Calculated properties

K3Pm2TbTe6 [C2/m] / r2SCAN+rVV10 shifted to the HSE06 gap / refractive index at long wavelengths 2.51 / electronic permittivity 6.29 / refractive index at 589 nm 2.84 / birefringence at long wavelengths 0.184 / birefringence at 589 nm 0.341 / onset of direct absorption at 1 per μm 2.73 eV
LaNi2GeAs [P4/nmm] / r2SCAN / shear modulus 62.3 GPa / Young's modulus 160 GPa / Poisson ratio 0.29 / density 7.94 g/cm³ / hydrostatic bulk modulus 125 GPa / universal anisotropy index 0.28
Zr4Ir [I4/m], compare: mixture / LDA against the same mixture relaxed again / energy in LDA above the mixture of its competing phases 14 meV per atom
Sc6UO12 [R-3] / PBEsol+U / shear modulus (Hill average) 67.99 GPa / Young's modulus (Hill average) 179.6 GPa / elastic constant C11 254.2 GPa / elastic constant C12 138.2 GPa / elastic constant C13 107.9 GPa
SrPb2Bi [P4/mmm], +0.8% biaxial strain in the (110) plane / vdW-DF-C09 (remark: doubtful: the differences between the cells may be largely numerical noise or rounding) / lowest optical phonon at the zone centre (negative if imaginary) 47.72 cm⁻¹
LiNbRhTl [F-43m] / PBEsol / hole mass (harmonic mean over directions) 0.303 m_e / shear modulus (Hill average) 57.28 GPa / Young's modulus (Hill average) 152.4 GPa / elastic constant C11 196.4 GPa / elastic constant C12 127.0 GPa
CuAuTeSe3 [P21/m] / r2SCAN / nearest neighbours (Cu–Se) 2.38 Å / nearest neighbours (Se–Se) 2.43 Å / nearest neighbours (Au–Se) 2.51 Å / nearest neighbours (Cu–Te) 2.59 Å
beta-FeSe [P4/nmm] / LAK / longitudinal speed of sound 3.06 km/s / transverse speed of sound 1.79 km/s / Debye temperature 192 K [lab value: Debye temperature 223 K (in the orthorhombic phase below about 90 K, from the low-temperature heat capacity, on a single crystal)]
Ba3Zn2Al4 [C2/m] / r2SCAN / plasma frequency 2.30 eV / rms Fermi velocity 3.55 ×10⁵ m/s / resistivity times mean free path 35.7 ×10⁻¹⁶ Ω m² / lowest plasma frequency 1.80 eV / highest plasma frequency 2.68 eV / resistivity times mean free path along best axis 25.7 ×10⁻¹⁶ Ω m²
Hf2Ti4HgC4Cl3 [P-3m1] / PBEsol / bulk modulus 71 GPa
Rb2SrCaAs2 [P-4m2] / r2SCAN with spin–orbit coupling / valence spin splitting 0.00 meV / conduction spin splitting 0.00 meV
Mo6SbS8 [R-3], (01-12) surface, ending in S over half a plane of S and Mo / r2SCAN / tensile surface stress averaged over directions -0.2 N/m
R-3m RbLuS2(0001) on F-43m GaP(110), fit 3 / r2SCAN+rVV10 / work of separation 0.309 J/m² / shortest distance across 3.33 Å / interface dipole -3.05 eV
CaInP [P3m1] / PBEsol / volume 25.1 Å³/atom
AgAu2AsS4 [I-42m], (101) slab / r2SCAN / surface energy 0.03 J/m2
Zr2SSeTe2 [P3m1] / rVV10 / density of states within about 0.2 eV of the Fermi level 0.239 states/eV per atom / shear modulus (Hill average) 18.87 GPa / Young's modulus (Hill average) 47.18 GPa / elastic constant C11 83.23 GPa / elastic constant C12 19.75 GPa / elastic constant C13 13.25 GPa